| compound | space group | expt. | functional | volume [Å^3/atom] |
|---|---|---|---|---|
| NaNO₃ (sodium nitrate) | No. 160 | NaNO3 (R-3c): volume = 12.48 Å³/atom (293 K, diffraction) | DFT-r2SCAN | 11.9 |
| Mg₂NbN₃ | No. 36 | - | DFT-r2SCAN | 13.2 |